Simulation summary

SrCaHf<sub>2</sub>O<sub>6</sub> [Imm2] | r2SCAN | optical dielectric constant: 4.08 | optical index n: 2.02 | n<sub>max</sub> − n<sub>min</sub>: 0.010 | sub-bandgap reflectance: 0.114 | electronic dipole polarizability: 16.0 Å³ per formula unit | ω<sub>LO</sub>,max: 817 cm-1
SnSe [P2<sub>1</sub>/m] | HSE06 | optical dielectric constant: 16.5 | optical index n: 4.06 | n<sub>max</sub> − n<sub>min</sub>: 0.512 | sub-bandgap reflectance: 0.366 | electronic dipole polarizability: 10.7 Å³ per formula unit; vs observed: SnSe (Pnma): electronic permittivity = 18 (single crystal, along b, 295 K, far-infrared reflectance), refractive index = 3.8 (at 589 nm)
CaAg(SeO<sub>4</sub>)<sub>2</sub> [C2/m] | HSE06 | optical dielectric constant: 3.30 | optical index n: 1.82 | n<sub>max</sub> − n<sub>min</sub>: 0.227 | sub-bandgap reflectance: 0.084 | electronic dipole polarizability: 18.4 Å³ per formula unit
Y<sub>2</sub>CuFeO<sub>6</sub> [P2<sub>1</sub>/c] | HSE06 | optical dielectric constant: 7.55 | optical index n: 2.75 | n<sub>max</sub> − n<sub>min</sub>: 0.176 | sub-bandgap reflectance: 0.218 | electronic dipole polarizability: 18.0 Å³ per formula unit
CsK<sub>2</sub>Ho(PO<sub>4</sub>)<sub>2</sub> [P-3m1] | HSE06 | optical dielectric constant: 2.62 | optical index n: 1.62 | n<sub>max</sub> − n<sub>min</sub>: 0.017 | sub-bandgap reflectance: 0.056 | electronic dipole polarizability: 18.4 Å³ per formula unit
Mg<sub>6</sub>CrN<sub>5</sub> [P6<sub>3</sub>/mcm] | HSE06 | optical dielectric constant: 5.30 | optical index n: 2.30 | n<sub>max</sub> − n<sub>min</sub>: 0.000 | sub-bandgap reflectance: 0.155 | electronic dipole polarizability: 20.8 Å³ per formula unit
Ca<sub>2</sub>ZnF<sub>6</sub> [P2<sub>1</sub>/c] | r2SCAN | optical dielectric constant: 2.16 | lattice contribution to the permittivity ε<sub>latt</sub>: 4.92 | optical index n: 1.47 | n<sub>max</sub> − n<sub>min</sub>: 0.025 | sub-bandgap reflectance: 0.036 | electronic dipole polarizability: 8.24 Å³ per formula unit
K<sub>4</sub>Au<sub>6</sub>S<sub>5</sub> [P-62c] | r2SCAN and r2SCAN+rVV10 | optical dielectric constant: 4.96 | lattice contribution to the permittivity ε<sub>latt</sub>: 2.57 | optical index n: 2.23 | n<sub>max</sub> − n<sub>min</sub>: 0.171 | sub-bandgap reflectance: 0.145 | electronic dipole polarizability: 52.6 Å³ per formula unit
ZrTiS<sub>6</sub> [Pm] | HSE06 | optical dielectric constant: 7.57 | optical index n: 2.75 | n<sub>max</sub> − n<sub>min</sub>: 0.691 | sub-bandgap reflectance: 0.218 | electronic dipole polarizability: 25.9 Å³ per formula unit
SrZn(CO<sub>3</sub>)<sub>2</sub> [R-3] | r2SCAN | optical dielectric constant: 2.84 | lattice contribution to the permittivity ε<sub>latt</sub>: 8.58 | optical index n: 1.69 | n<sub>max</sub> − n<sub>min</sub>: 0.193 | sub-bandgap reflectance: 0.065 | electronic dipole polarizability: 10.5 Å³ per formula unit
Na<sub>6</sub>MnSe<sub>4</sub> [P6<sub>3</sub>mc] | r2SCAN+rVV10 and HSE06 | optical dielectric constant: 3.97 | lattice contribution to the permittivity ε<sub>latt</sub>: 4.11 | optical index n: 1.99 | n<sub>max</sub> − n<sub>min</sub>: 0.030 | sub-bandgap reflectance: 0.110 | electronic dipole polarizability: 31.8 Å³ per formula unit
CoSn(SO4)2 [P-1] | HSE06 | optical dielectric constant: 3.12 | optical index n: 1.77 | n<sub>max</sub> − n<sub>min</sub>: 0.031 | sub-bandgap reflectance: 0.077 | electronic dipole polarizability: 15.5 Å³ per formula unit
FeAlTeO<sub>6</sub> [P-31c] | r2SCAN+U and HSE06 | optical dielectric constant: 4.29 | lattice contribution to the permittivity ε<sub>latt</sub>: 11.1 | optical index n: 2.07 | n<sub>max</sub> − n<sub>min</sub>: 0.018 | sub-bandgap reflectance: 0.121 | electronic dipole polarizability: 11.5 Å³ per formula unit
IrGeP [Pmn21] | HSE06 | optical dielectric constant: 17.0 | optical index n: 4.12 | n<sub>max</sub> − n<sub>min</sub>: 0.570 | sub-bandgap reflectance: 0.372 | electronic dipole polarizability: 9.60 Å³ per formula unit
Lu<sub>5</sub>Y<sub>11</sub>O<sub>24</sub> [P1] | HSE06 | optical dielectric constant: 3.57 | optical index n: 1.89 | n<sub>max</sub> − n<sub>min</sub>: 0.002 | sub-bandgap reflectance: 0.095 | electronic dipole polarizability: 64.3 Å³ per formula unit
delafossite YCuO<sub>2</sub> [R-3m] | r2SCAN | optical dielectric constant: 4.63 | lattice contribution to the permittivity ε<sub>latt</sub>: 5.71 | optical index n: 2.15 | n<sub>max</sub> − n<sub>min</sub>: 0.157 | sub-bandgap reflectance: 0.134 | electronic dipole polarizability: 8.01 Å³ per formula unit
BaCaCoO<sub>4</sub> [P2<sub>1</sub>/m] | HSE06 | optical dielectric constant: 3.76 | optical index n: 1.94 | n<sub>max</sub> − n<sub>min</sub>: 0.081 | sub-bandgap reflectance: 0.102 | electronic dipole polarizability: 12.7 Å³ per formula unit
Ba2Ag(BO3)2 [C2/m] | HSE06 | optical dielectric constant: 4.15 | optical index n: 2.04 | n<sub>max</sub> − n<sub>min</sub>: 0.646 | sub-bandgap reflectance: 0.117 | electronic dipole polarizability: 19.3 Å³ per formula unit
Sr<sub>3</sub>Cr<sub>2</sub>HfO<sub>9</sub> [C2] | HSE06 | optical dielectric constant: 5.35 | optical index n: 2.31 | n<sub>max</sub> − n<sub>min</sub>: 0.155 | sub-bandgap reflectance: 0.157 | electronic dipole polarizability: 25.5 Å³ per formula unit
Nd<sub>2</sub>Mo<sub>2</sub>O<sub>7</sub> [I4<sub>1</sub>/a] | HSE06 | optical dielectric constant: 6.03 | optical index n: 2.45 | n<sub>max</sub> − n<sub>min</sub>: 0.012 | sub-bandgap reflectance: 0.177 | electronic dipole polarizability: 21.8 Å³ per formula unit
Sr3Al2WO9 [P-3m1] | r2SCAN | optical dielectric constant: 4.18 | lattice contribution to the permittivity ε<sub>latt</sub>: 18.0 | optical index n: 2.04 | n<sub>max</sub> − n<sub>min</sub>: 0.003 | sub-bandgap reflectance: 0.118 | electronic dipole polarizability: 20.9 Å³ per formula unit
BaCaSiS<sub>4</sub> [P2<sub>1</sub>/m] | HSE06 | optical dielectric constant: 4.44 | optical index n: 2.11 | n<sub>max</sub> − n<sub>min</sub>: 0.020 | sub-bandgap reflectance: 0.127 | electronic dipole polarizability: 21.8 Å³ per formula unit
HfPN<sub>3</sub> [C2/c] | HSE06 | optical dielectric constant: 5.84 | optical index n: 2.42 | n<sub>max</sub> − n<sub>min</sub>: 0.135 | sub-bandgap reflectance: 0.172 | electronic dipole polarizability: 7.97 Å³ per formula unit
Al<sub>4</sub>SiO<sub>8</sub> [C2/m] | r2SCAN | optical dielectric constant: 2.91 | lattice contribution to the permittivity ε<sub>latt</sub>: 5.50 | optical index n: 1.70 | n<sub>max</sub> − n<sub>min</sub>: 0.046 | sub-bandgap reflectance: 0.068 | electronic dipole polarizability: 11.5 Å³ per formula unit; vs observed: Al4SiO8 (2:1 mullite, Pbam): refractive index = 1.66 (approximate average index)
Ba<sub>2</sub>HoRuO<sub>6</sub> [Fm-3m] | HSE06 | optical dielectric constant: 5.03 | optical index n: 2.24 | n<sub>max</sub> − n<sub>min</sub>: 0.000 | sub-bandgap reflectance: 0.147 | electronic dipole polarizability: 19.8 Å³ per formula unit
Y<sub>2</sub>AgAuS<sub>4</sub> [P-6m2] | r2SCAN and r2SCAN+rVV10 (remark: has imaginary modes) | optical dielectric constant: 5.42 | lattice contribution to the permittivity ε<sub>latt</sub>: 3.92 | optical index n: 2.33 | n<sub>max</sub> − n<sub>min</sub>: 0.304 | sub-bandgap reflectance: 0.159 | electronic dipole polarizability: 30.0 Å³ per formula unit
NaTeF5 [Pnma] | r2SCAN | optical dielectric constant: 2.15 | optical index n: 1.46 | n<sub>max</sub> − n<sub>min</sub>: 0.064 | sub-bandgap reflectance: 0.036 | electronic dipole polarizability: 7.03 Å³ per formula unit | ω<sub>LO</sub>,max: 627 cm-1
Sr<sub>3</sub>NiIrO<sub>6</sub> [R-3c] | PBEsol+U | optical dielectric constant: 5.98 | lattice contribution to the permittivity ε<sub>latt</sub>: 8.93 | optical index n: 2.45 | n<sub>max</sub> − n<sub>min</sub>: 0.503 | sub-bandgap reflectance: 0.176 | electronic dipole polarizability: 21.8 Å³ per formula unit
3C-GaP | PBEsol | optical dielectric constant: 10.6; vs observed: electronic permittivity = 9.08